DFT results

With r²SCAN+U ΔSCF, scaled to measurement, we obtain for Al₂CaN₂O (space group Cmc2₁, #36) an estimated E_abs (Ce³⁺, lowest 4f→5d) of 2.80 eV. Calculations on LaLuB2O6 (space group P21/c) with r²SCAN+U ΔSCF, scaled to measurement yield an estimated E_abs (Ce³⁺, lowest 4f→5d) of 3.44 eV. Calculations on Gd₃H₈Lu₄O₈Sc (space group P4̄m2, #115) with r²SCAN+U ΔSCF, scaled to measurement yield an estimated E_abs (Ce³⁺, lowest 4f→5d) of 1.92 eV. With r²SCAN+U ΔSCF, scaled to measurement, we obtain for Gd₂O₁₀Rb₅Sc₃ (space group Cmcm, #63) an estimated E_abs (Ce³⁺, lowest 4f→5d) of 2.04 eV. With PBEsol ΔSCF, scaled to measurement, we obtain for O₃Y₂ (space group R3̄, #148) an estimated E_abs (Ce³⁺, lowest 4f→5d) of 2.61 eV. Calculations on monoclinic Ba₂O₄Ti with r²SCAN+U ΔSCF, scaled to measurement yield an estimated E_abs (Ce³⁺, lowest 4f→5d) of 3.44 eV. With r²SCAN+U ΔSCF, scaled to measurement, we obtain for C₂LaN₄Na (space group I422, #97) an estimated E_abs (Ce³⁺, lowest 4f→5d) of 3.15 eV. With PBEsol ΔSCF, scaled to measurement, we obtain for Rb2NaGdH6 (space group Fm-3m) (remark: in a strongly distorted host) an estimated E_abs (Ce³⁺, lowest 4f→5d) of 2.13 eV. With r²SCAN+U ΔSCF, scaled to measurement, we obtain for Ca₂O₆Rb₃Ta (space group C2/m, #12) an estimated E_abs (Ce³⁺, lowest 4f→5d) of 2.19 eV.